compound	space group	case	functional	volume per atom [Å³/atom]	experimental value
(H₃O)Cs₃(SO₄)₂·H₂O	P1, No. 1	-	r2SCAN	15.9	-
Pd₂SBr₂	I4₁/amd, No. 141	-	r2SCAN+rVV10	28.6	-
Pa₃Co₄Ni₂Ga₅	Immm, No. 71	-	r2SCAN	15.2	-
zinc blende ZnSe	-	-1.6% [001] uniaxial strain	PET-OMat-S (machine-learned potential)	23.5	unstrained ZnSe (F-43m): volume = 22.76 Å³/atom (diffraction)